Calculations on Sr2MgGe2O7 [P-421m] with r2SCAN yield a u_rms,∥c(Sr, 298 K) of 0.092 angstrom, an rms thermal displacement of Sr atoms normal to the c axis at 298 K of 0.101 angstrom, a u_rms,∥c(Mg, 298 K) of 0.093 angstrom, an rms thermal displacement of Mg atoms normal to the c axis at 298 K of 0.081 angstrom, a u_rms,∥c(Ge, 298 K) of 0.073 angstrom and an rms thermal displacement of Ge atoms normal to the c axis at 298 K of 0.078 angstrom.

Calculations on LaCuSe₂ [#14] with r2SCAN (remark: without LO-TO splitting) yield a highest phonon wavenumber at q = 0 (without LO–TO splitting) of 186 cm⁻¹.

Calculations on CoIr3 [Pmmm] with r2SCAN yield an electric field gradient V_zz at Co of 2.12 ×10²¹ V/m², a size of the Co NMR quadrupolar coupling C_Q of 21.6 MHz and a highest nuclear quadrupole resonance frequency of cobalt of 4.60 MHz.

Calculations on Si on the C site in 3C-SiC with HSE06 yield an E_ZPL (electron capture, initial charge +1) of 1.85 eV, a d_FC (electron capture, initial charge state +1) of 0.41 eV, an average vibrational quantum for electron capture by a centre of charge +1 of 85 meV, a lower-bound estimate of the Huang–Rhys parameter S for electron trapping in charge state +1 of 4.8, a classical electron capture barrier ΔE_b (initial charge +1) of 1.28 eV and a peak photon energy emitted if electron capture by the +1 charge state is radiative of 1.44 eV.

With r2SCAN, we obtain for TbOs₂Si₂ [#139] a C11 of 301 GPa, a C12 of 107 GPa, a C13 of 129 GPa, a C33 of 263 GPa, a C44 of 92.0 GPa and a C66 of 120 GPa.

Calculations on Ge₅SnS₅Se [#156] (-3% biaxial strain in the (10-10) plane) with PBEsol yield a computed bandgap of 0.00 eV.

With Boltzmann equation in r²SCAN+rVV10, we obtain for ordered W₀.₅Mo₀.₅S₂ [#187] (temperature: 300) a mean phonon thermal conductivity κ_ph at 300 K calculated using r2SCAN with van der Waals corrections of 96.0 W m-1 K-1, a minimum over directions of the lattice thermal conductivity κ_l at 300 K from r2SCAN Boltzmann transport of 1.61 W m-1 K-1, a highest-to-lowest directional ratio of lattice thermal conductivity κ_l at 300 K obtained by solving the BTE with r2SCAN force constants of 88.88, a mean relative spectral width of the phonon modes at 300 K from Boltzmann transport theory at the r²SCAN level of 0.16 % and a relative coherence contribution to the lattice thermal conductivity at 300 K (BTE, r2SCAN) of 0.04 %.

With LDA, we obtain for Ti₃Zn₂CuGa₆ [#12] a DOS near E_F (about ±0.4 eV) of 0.335 states/eV per atom.

Calculations on AuRhSe₄ [#12] with r2SCAN yield a C_abs/V of a small sphere in water (400–700 nm) of 12 μm²/μm³ and a C_abs/V of a small sphere in water (700–1350 nm) of 2.9 μm²/μm³.

Calculations on TiAl(101) on LaAlO3(11−20) (rhombohedral perovskite structure) with r²SCAN+rVV10 yield an interfacial spacing d of 1.40 angstrom.

With r²SCAN+rVV10, we obtain for NiTeS [#156] a hyperbolic bandwidth of 0.00 eV and a mean imaginary part of the interband dielectric function from 800 to 2500 nm of 38.

Calculations on purple gold (AuAl₂) with r2SCAN yield an energy of the highest-frequency phonon mode of 40 meV.

With HSE06 with spin–orbit coupling, we obtain for p-type carriers in Ba₂LaTaO₆ [#148] a S (300 K, doping 1e+18 cm⁻³) of 779 μV/K, a S (300 K, doping 1e+19 cm⁻³) of 581 μV/K, a S (300 K, doping 1e+20 cm⁻³) of 383 μV/K and a S (300 K, doping 1e+21 cm⁻³) of 188 μV/K.

Calculations on GdHI₂ [#194] with r²SCAN+rVV10 yield an E_exfol of 13.9 meV/Å^2.

Calculations on ScMnGe [#189] with Meep, on r²SCAN yield a wire-grid extinction ratio (ER) at λ = 248 nm of 31.5 dB and a transmission of the wire grid at 248 nm of 44 %.

Calculations on Cs₃Pb₂I₄Cl₃ [#44] with r²SCAN+rVV10 yield an energy above the convex hull of 41 meV/atom, a cohesion energy of 3.05 eV atom⁻¹, a calculated density of 4.40 g/cm^3 and a ΔE_f with SOC of -1.478 eV atom⁻¹.

With r2SCAN, we obtain for La6InAl [P4/mmm] an absorptive part of the interband relative permittivity at 0.5 eV of 52, an absorptive part of the interband relative permittivity at 0.75 eV of 43, an absorptive part of the interband relative permittivity at 1 eV of 45, an absorptive part of the interband relative permittivity at 1.25 eV of 41, an absorptive part of the interband relative permittivity at 1.5 eV of 36 and an absorptive part of the interband relative permittivity at 2 eV of 26.

Calculations on Rb4CaCd3Cl12 [Im-3m] with r²SCAN+rVV10 shifted to the HSE06 gap yield a direct absorption onset at α = 10 μm⁻¹ of 5.62 eV, a direct optical absorption coefficient α at λ = 589 nm of 0.00 per μm and an ideal solar cell efficiency for a 0.5 μm thick absorber with direct absorption only of 0.0 %.

Calculations on interstitial O in Ag₂Mo₂O₇ [#2] with r²SCAN with HSE06 band edges yield an unpaired electron count at charge +1 of 1, an unpaired electron count at charge 0 of 0.00 and an unpaired electron count at charge -2 of 0.00.

Calculations on HfTi₃Si₂C₆ [#156] (+1.5% biaxial strain in the (0001) plane) with PBEsol yield a lowest q = 0 optical phonon frequency ν_opt (minus sign if imaginary) of 43.01 cm⁻¹.

Calculations on In on Cd's site in AgCd2GaS4 [Pmn21] (in the growth that favours it most) with r²SCAN with HSE06 band edges (remark: further charges may be stable) yield a defect formation energy ΔH_D,q (q = +1, E_F = E_V) of -1.17 eV, a defect formation energy ΔH_D,q (q = 0, E_F = E_V) of 1.02 eV and a defect formation energy ΔH_D,q (q = -1, E_F = E_V) of 3.54 eV.

Calculations on Rh2Au2Hg2Cd3 [Cmmm] with PBEsol yield a mean atomic volume of 17.8 Å^3/atom.

Calculations on Mg₂MnF₆ [#162] with r²SCAN+U yield a Néel temperature T_N of 1.3 K, a molecular-field ordering temperature of 1.5 K, a θ_CW of -0.89 K, a bandwidth of the spin-wave dispersion of 0.17 meV and a maximum magnon velocity v_max of 0.086 km/s.

As measured, TlBiP2S6 (P21) has a band gap of 1.81 eV (optical). With HSE06, we obtain for TlBiP₂S₆ [#4] a computed bandgap of 2.65 eV.